rhombohedral Bi$_{2}$Se$_{3}$ (R$\bar{3}$m); r²SCAN+rVV10; electrons per atom (filled shells, Bi 6s) 2.0; band centre from the valence band top (filled shells, Bi 6s) -10.48 eV; electrons per atom (filled shells, Bi 6p) 2.3; electrons per atom (filled shells, Se 4p) 4.5; band centre from the valence band top (filled shells, Se 4p) -2.42 eV
C$_{12}$H$_{14}$N$_{2}$O$_{5}$ (P$\bar{1}$); HSE06; calculated least direct gap 3.63 eV; calculated band gap with spin-orbit coupling 3.56 eV
BaLa2CoO5 (Immm); r²SCAN+U; electrons per atom (filled shells, Co 3d) 7.2; band centre from the valence band top (filled shells, Co 3d) -2.83 eV; electrons per atom (filled shells, O 2p) 4.9; band centre from the valence band top (filled shells, O 2p) -2.35 eV
WLiKS$_{4}$ (P2$_{1}$/m); r²SCAN+rVV10 shifted to the HSE06 gap; refractive index at 589 nm (at 14° from c) 2.44; refractive index at 589 nm (along b) 2.49; refractive index at 589 nm (at 30° from a) 2.57
C$_{14}$H$_{12}$N$_{2}$O$_{4}$ (P$\bar{1}$), at 1.5 GPa; PET-OMAD-S+D3(BJ) (machine-learned potential); volume 8.0 Å³ per atom; vs measured: C14H12N2O4 (P-1) at ambient pressure: volume = 9.71 Å³/atom (173 K, diffraction)
MnAgO$_{3}$ (Im$\bar{3}$); r²SCAN+U; bulk modulus 192 GPa
CaP2S6 (C2/c); r²SCAN; strongest infrared line 627 cm-1; strongest infrared line's intensity 670 km/mol; total infrared intensity 3835 km/mol; highest polar longitudinal frequency 660 cm-1
C$_{16}$H$_{20}$S$_{2}$Si$_{2}$ (P2$_{1}$/c); r²SCAN+rVV10; elastic constant (C11) 26.2 GPa; elastic constant (C12) 9.9 GPa; elastic constant (C13) 7.8 GPa; elastic constant (C22) 13.5 GPa; elastic constant (C23) 5.1 GPa; elastic constant (C33) 14.5 GPa
ZnCu$_{2}$GeTe$_{2}$S$_{2}$ (C2), free holes; r²SCAN + SOC (remark: The undoped crystal's own electrons and holes change the coefficient by 10 μV/K or more up to 10¹⁹ per cm³ at 600 K and up to 10²⁰ at 900 K, and the second set's often at heavier doping and lower temperature too. Those values, of which some even have their sign reversed, hang on the gap, and on giving electrons and holes the same relaxation time. r2SCAN usually makes a gap too narrow. HSE06 gives these bands a gap of 0.93 eV); highest power factor over relaxation time (with a coefficient of at least 100 microvolt per K, 300 K) 9.3 ×10¹⁰ W/(m K² s)
Mg2InBi (P21/m); r²SCAN+rVV10; absorption of a small sphere in water (400 to 700 nm) 9.1 μm²/μm³; absorption of a small sphere in water (700 to 1350 nm) 3.6 μm²/μm³
ZrCu$_{2}$Cs$_{2}$Te$_{4}$ (P1); PET-OMAD-S (machine-learned potential); volume 33.4 Å³ per atom
CoFe$_{2}$Ge (P4/mmm), neutral missing Co atom (VCo), 32-atom cell, from the pure elements; vdW-DF2 (remark: doubtful: it includes the strain energy of another functional's geometry); formation energy -0.08 eV